Formula & Space group & Functional & Result & observed \\
\hline
orthorhombic HfPd & Cmcm, orthorhombic & RPA@r²SCAN & formation energy -0.7 eV/atom & formation enthalpy -134.8 kJ/mol (high-temperature mixing calorimetry at 1400 K) \\
TlCeVCl6 & P-31c & r²SCAN+U+rVV10 & field gradient Vzz (Cl) -4.92 ×10²¹ V/m²; field gradient's asymmetry (Cl) 0.93; quadrupole coupling size (Cl) 9.72 MHz; highest NQR line (Cl) 5.52 MHz & - \\